Calculated properties

Formula & Symmetry & System & measured & Functional & Volume [Å³/atom] \\
\hline
NbHfC2 & No. 123 & - & - & r²SCAN+rVV10 & 11.7 \\
ZrSc2O & No. 194 & - & - & r2SCAN meta-GGA & 17.4 \\
Cu3NiF6 & P-1 & - & - & r²SCAN+U & 13.6 \\
GaIr3C & No. 221 & - & - & AM05 & 13.2 \\
Heusler Co2FeGe & No. 225 & uniaxially strained by -1.2% along [110] & - & HSE06 hybrid DFT & 11.6 \\
Er2CuGe4O12 & P-1 & - & volume 13.07 Å³/atom (diffraction) & r²SCAN+U & 13.0 \\
NiScB2 & No. 62 & - & - & r2SCAN meta-GGA & 10.3 \\
Al3Sc2Ge & No. 166 & - & - & AM05 & 17.4 \\